DFT results

compound & symmetry & case & method & remark & result & lab value \\
\hline
Cu2HgPbS2Te2 & Fmm2 & - & LDA & - & heat of formation -0.17 eV per atom & - \\
In4Rh2Zr5 & Pbam & - & r2SCAN & - & average volume per atom 20.6 Å³ per atom & volume 20.23 Å³/atom (diffraction) \\
Ga4SnSb2Te & I-42m & - & r²SCAN, on the structure from HSEsol, of the electrons alone, at long wavelengths & - & n_r2SCAN 3.908; r2SCAN birefringence 0.027 & - \\
BiNbO4 & C2 & - & HSE06 & - & calculated Eg^dir 4.608 eV; median photon energy hν for optical transitions 7.869 eV & BiNbO4 (P-1): optical gap 3.36 eV (at an unstated temperature, by diffuse reflectance, on a polycrystal) \\
BaCeN6W2 & Amm2 & - & r2SCAN & - & E(VB) − E(VB−1) 0.61 eV & - \\
NiSc3Zn2 & P-3m1 & at 6 gigapascals & r2SCAN & - & lattice constant a 4.533 Å; c-axis lattice parameter 5.572 Å; ρ_calc 5.432 g/cm^3; mean nearest-neighbor separation 2.757 Å; min. Zn–1NN distance 2.759 Å; maximum first-shell Zn–neighbour separation r_max 3.242 Å & - \\
In3Pd6Zn & P21/m & - & r2SCAN & - & occupation n_4d per Pd atom 9.4; normalized first moment of the occupied Pd 4d projected density of states about EF -3.04 eV; occupation n_3d per Zn atom 10; normalized first moment of the occupied Zn 3d projected density of states about EF -7.38 eV; occupation n_5s per In atom 1.1; normalized first moment of the occupied In 5s projected density of states about EF -6.57 eV & - \\
BiS2Sc & C2/c & -1.6% [010] uniaxial strain & r2SCAN & - & lowest zone-center optical phonon frequency (negative if imaginary) 12.44 1/cm & - \\
orthorhombic Ba2In2O5 & - & nitrogen-for-oxygen substitution, Wyckoff 4b, (x, y, z) = (0.25, 0.63, 0.37) & r²SCAN with HSE06 band edges & - & number of unpaired electrons (q = 0) 1; number of unpaired electrons (q = -1) 0.00 & - \\
AuGaLa2 & Amm2 & - & r2SCAN & - & reflectance at 450 nm 52 %; reflectance at 550 nm 57 %; reflectance at 633 nm 57 %; reflectance at 650 nm 57 % & - \\
InRh4VZn2 & P4/mmm & - & r2SCAN & - & color coordinate L* 82; redness (a*) 0.00; yellowness (b*) -3; chroma in the CIE L*a*b* colour space 3 & - \\
I41/a SrMoO4(101) on Fm-3m Li2O(111) & - & - & r²SCAN+rVV10 & - & work of separation (WoS) 0.61 J/m2; d_min (film–substrate) 1.96 Å; interface dipole potential step ΔV 0.29 eV & - \\
CdH3I3S & P1 & - & PET-OMAD-S+D3(BJ) (machine-learned potential) & - & heat of formation -0.48 eV per atom & - \\
I4/mmm MoSi2(101) on top of R-3c Al2O3(0001) & - & - & r²SCAN+rVV10 & - & d_min (film–substrate) 1.82 Å; interface dipole potential step ΔV 1.35 eV & - \\
AlBaLaO4 & P212121 & electrons & r²SCAN + spin-orbit coupling & - & 900 K Seebeck coefficient when doped to 1e+18 carriers per cubic centimeter -780 uV/K; 900 K Seebeck coefficient when doped to 1e+19 carriers per cubic centimeter -582 uV/K; 900 K Seebeck coefficient when doped to 1e+20 carriers per cubic centimeter -384 uV/K; 900 K Seebeck coefficient when doped to 1e+21 carriers per cubic centimeter -192 uV/K & - \\
Nb12GaSn3 & Pmmm & - & r2SCAN & - & abs. cross section per particle volume (small sphere in water, 400–700 nm) 11 μm²/μm³; abs. cross section per particle volume (small sphere in water, 700–1350 nm) 4.3 μm²/μm³ & - \\
Rh2TaV5 & P-4m2 & +2% (001) biaxial strain & SCAN & - & average volume per atom 14.2 Å³ per atom & - \\
Ac5KS8 & I-4 & - & r²SCAN+rVV10 & - & electric field gradient (EFG) Vzz at potassium nuclei 0.94 ×10²¹ V/m²; quadrupole asymmetry parameter for potassium 0.00; absolute value of eQV_zz/h at the potassium nucleus 1.37 MHz; highest NQR transition frequency for K 0.687 MHz & - \\
monolayer antimonene on Bi(01-12) & - & - & r²SCAN+rVV10 & - & rigid work of separation 0.345 J/m2; height of the monolayer above the substrate surface 3.48 Å; WF of the contact 4.14 eV; vacuum-level shift ΔE_vac upon sheet adsorption 0.0382 eV & - \\
Br2Ni5O12Se4 & P-1 & T = 600 K & r²SCAN+U & - & force from third-order IFCs as % of that from second-order IFCs at classical thermal displacements 21; percent of heat-carrying phonon scattering due to four-phonon processes 21; percentage of κ_lat carried by phonon coherences 33 & - \\
EuGe3Ir & I4mm & - & r²SCAN+D3 & - & bulk modulus B0 107 GPa & bulk modulus 100 GPa (powder, 295 K, synchrotron XRD to 38 GPa in neon) \\
Co2Hf5PdZr2 & P4/mbm & - & r2SCAN & - & abs. cross section per particle volume (small sphere in water, 400–700 nm) 14 μm²/μm³; abs. cross section per particle volume (small sphere in water, 700–1350 nm) 6.0 μm²/μm³ & - \\
Be2TeSe & I-42d & Al on Be's site, in the growth that favours it most & r²SCAN with HSE06 band edges & - & defect formation energy at mid-gap 0.60 eV & - \\
CrPd12 & Im-3 & - & PET-OMat-S (machine-learned potential) & not the ground state & heat of formation 0.02 eV per atom & - \\
BiCuNpO6 & Cc & - & r²SCAN+U & - & electric field gradient (EFG) Vzz at bismuth nuclei 8.34 ×10²¹ V/m²; quadrupole asymmetry parameter for bismuth 0.64; absolute value of eQV_zz/h at the bismuth nucleus 85.1 MHz; highest NQR transition frequency for Bi 13.7 MHz; electric field gradient (EFG) Vzz at copper nuclei -17.6 ×10²¹ V/m²; quadrupole asymmetry parameter for copper 0.05 & - \\
Ba2MoO4 & I4/mmm & nonmagnetic calculation & r2SCAN & - & ρ_calc 6.65 g/cm^3; cohesive energy Ec 5.68 eV per atom; Fermi-level density of states 0.375 per eV per atom & - \\
Ni4PdPt & Amm2 & - & PBEsol & - & phonon-limited electrical resistivity at 300 K in the lowest-resistivity direction 3.48 μΩ·cm; mean spin polarization of the phonon-limited electrical conductivity 67 %; unsigned mean current spin polarisation with phonon scattering alone 67 %; maximum spin polarization of the phonon-limited current over all directions 71 % & - \\
Ba4AuTe3 & Pmmm & - & r²SCAN+rVV10 & - & worst-axis resistivity scaling figure of merit ρ0 × λ 75.8 ×10⁻¹⁶ Ω m²; spin polarisation of the current 67 % & - \\
Br12Os2Tl5 & P-1 & - & r²SCAN+rVV10 & - & total spin moment (SOC included) 0.70 μB per formula unit & - \\
GeNi3Ta2 & P63/mmc & - & r2SCAN & - & energy width ΔE of the hyperbolic window 0.00 eV; average imaginary part of the interband relative permittivity (800–2500 nm) 45 & - \\
I41md NbP(101) on top of Fm-3m HfO2(111) & - & - & r²SCAN+rVV10 & this method failed a lab check: work of separation & work of separation (WoS) 1.30 J/m2 & - \\
InOs2Ta & Fm-3m & - & RPA@r²SCAN & - & heat of formation -0.12 eV per atom & - \\